Simulation summary

When La2Pt2NiPd7 (space group C2/m) is calculated with PBEsol, the compression modulus is 161 GPa. We ran PBEsol on BiLaNa2Se4 (space group P2/m) and found that its compression modulus is 36 GPa. We ran r²SCAN on rock salt columbium carbide (space group Fm-3m) and found that its compression modulus is 313 GPa. In the lab, it shows a bulk modulus of 281 GPa (powder, synchrotron X-ray diffraction in a diamond anvil cell to 38 GPa). We ran HSE06 on CdPd2Pt (space group P4/mmm) and found that its compression modulus is 163 GPa.